Calculations on the Zr(0001)–ML MoTe₂ interface with r²SCAN+rVV10 yield a work of separation without relaxation of 1.56 J m-2, an equilibrium interlayer distance deq of 2.67 Å, a contact work function of 4.32 eV and a shift of the vacuum level caused by the 2D overlayer of -0.0811 eV. Calculations on Au₃BaPt (P6₃/mmc) with r2SCAN meta-GGA yield a real relative permittivity (n² − k²) at 633 nm of 2.6 and an optical dielectric constant (imaginary part, 633 nm) of 17. With r2SCAN meta-GGA, we obtain for Cs₂PbZn(100) surface (Cmcm) a specific surface energy of 0.15 J m-2. Calculations on a self-trapped hole in AgZn2AlTe4 (I-42m) with r²SCAN+rVV10 (remark: no self-trapped carrier was found) yield a self-trapping energy EST of 0.00 eV. Calculations on CB electrons in Cu₂Se₃Zr (C2/m) with HSE06 + spin-orbit coupling yield a peak τ-scaled power factor σS²/τ at 300 K under the constraint abs(S) ≥ 100 μV K⁻¹ of 6.3 ×10¹⁰ W/(m K² s). Calculations on Mo₂O₁₁V₂ (R3̄m) with HSE06 + spin-orbit coupling yield an undoped conductivity σ along lattice vector a divided by scattering time τ at 900 K of 0.00040 ×10¹⁸ per Ω m s and an intrinsic σ/τ along c at 900 K of 0.00011 ×10¹⁸ per Ω m s. With r2SCAN meta-GGA, we obtain for CoPt5 (P4/mmm) an imaginary part of the interband dielectric function at 0.5 eV of 119, an imaginary part of the interband dielectric function at 0.75 eV of 76, an imaginary part of the interband dielectric function at 1 eV of 48, an imaginary part of the interband dielectric function at 1.25 eV of 39, an imaginary part of the interband dielectric function at 1.5 eV of 32 and an imaginary part of the interband dielectric function at 2 eV of 24. Calculations on AsLaSrTe (R3m) with r²SCAN and r²SCAN+rVV10 yield a highest LO frequency of the IR-active modes of 197 cm^-1. Calculations on Mg3MnO4 (Pmmm) with r²SCAN+U yield a mass-specific isochoric heat capacity at 298 K of 0.803 J/g·K. Calculations on EuPRbS₄ (P2₁/m) with r²SCAN+rVV10 yield an average net Bader charge per Rb atom of 0.84 e, an average net Bader charge per Eu atom of 1.52 e, an average net Bader charge per P atom of 1.58 e and an average net Bader charge per S atom of -0.99 e. Calculations on Br₆CsSbSr (P312) with r²SCAN+rVV10 yield a distance between the nearest antimony and bromine atoms of 2.82 Å, a distance between the nearest strontium and bromine atoms of 3.03 Å and a distance between the nearest cesium and bromine atoms of 3.55 Å. With rVV10, we obtain for C₂H₈N₆NiS₂ (P2₁/c) (external pressure of 2 GPa) a cell volume per atom of 9.2 Å³ per atom. In experiments on C2H8N6NiS2 (P21/c) at ambient pressure, the volume is 10.35 Å³/atom (293 K, diffraction). Calculations on sulvanite-type copper vanadium telluride with the study of doping limits (r²SCAN, against HSE06's band edges) yield an upper limit of the Fermi level under n-type doping, measured down from the CBM of -0.15 eV and a p-type pinning level E_pin − E_VBM of -0.31 eV. With HSE06 hybrid DFT, we obtain for CB electrons in HgNd₂O₄ (C2/m) an absolute Seebeck coefficient S(T = 600 K) at doping level N = 1e+18 cm⁻³ of -617 μV K⁻¹, an absolute Seebeck coefficient S(T = 600 K) at doping level N = 1e+19 cm⁻³ of -419 μV K⁻¹, an absolute Seebeck coefficient S(T = 600 K) at doping level N = 1e+20 cm⁻³ of -226 μV K⁻¹ and an absolute Seebeck coefficient S(T = 600 K) at doping level N = 1e+21 cm⁻³ of -59 μV K⁻¹. With r2SCAN meta-GGA, we obtain for InO₁₄P₄Sb (Pna2₁) a bulk modulus divided by modulus of rigidity of 1.26, a P-wave velocity VP of 5.89 km s⁻¹, a transverse elastic wave velocity vt of 3.66 km s⁻¹, an average sound velocity of 4.03 km s⁻¹, a Debye temperature of 512 K and a minimum phonon thermal conductivity of 1.3 W m-1 K-1. With r2SCAN meta-GGA, we obtain for ordered ScTe₀.₇₅Se₀.₂₅ (Cmmm) a cell volume per atom of 24.2 Å³ per atom. With r²SCAN's bands fitted to HSE06's (with spin-orbit coupling), we obtain for Mg₂Te₃Zn (Cc) an electronic band gap used (HSE06 hybrid functional, spin-orbit effects included) of 2.65 eV. Calculations on Hg₃S₂Se (P4̄m2) (44% unlike-species pairs, P4̄m2 ordering) with r2SCAN meta-GGA yield a D_calc of 7.548 g/cm^3, a ⟨dNN⟩ of 2.594 Å, a unit-cell edge length a of 4.261 Å and a c-axis lattice parameter of 18.05 Å. With r²SCAN+rVV10, we obtain for Cs₂MnPu₂Se₆ (C2/m) an average net Bader charge per Cs atom of 0.80 e, an average net Bader charge per Mn atom of 1.21 e, an average net Bader charge per Pu atom of 1.81 e and an average net Bader charge per Se atom of -1.07 e. Calculations on a configurationally random alloy of Ca₂Ga₀.₇₁₄Al₁.₂₈₆O₅ (Ima2) with r2SCAN meta-GGA yield a cell volume per atom of 11.6 Å³ per atom. Calculations on a neutral germanium monovacancy in Au₂CaGaGe (P4/nmm) (30-atom supercell) with DFT (PBEsol) yield a density of states within about 0.4 eV of the Fermi energy of 0.426 states/eV per atom. With r2SCAN meta-GGA, we obtain for Al₃Au₄Ca (P4/mmm) a spectral width of the hyperbolic regime of 0.00 eV and an avg. Im ε_inter for λ from 800 to 2500 nm of 53. With r²SCAN + spin-orbit coupling, we obtain for ordered Hg₀.₅Cd₀.₅Te (Cm) (remark: The undoped crystal's own electrons and holes change the coefficient by 10 μV/K or more up to 10¹⁸ per cm³ at 300 K, up to 10¹⁹ at 600 K and up to 10²⁰ at 900 K, and the second set's often at heavier doping and lower temperature too. Those values, of which some even have their sign reversed, hang on the gap, and on giving electrons and holes the same relaxation time. r2SCAN usually makes a gap too narrow. HSE06 gives these bands a gap of 0.45 eV) a S (undoped, third-best conducting axis, 300 K) of -178 μV K⁻¹, a S (undoped, third-best conducting axis, 600 K) of -114 μV K⁻¹ and a S (undoped, third-best conducting axis, 900 K) of -94 μV K⁻¹. With r2SCAN meta-GGA, we obtain for Ag₂F₆Sc (Pnnm) a D(EF) of 0.10 per eV per atom.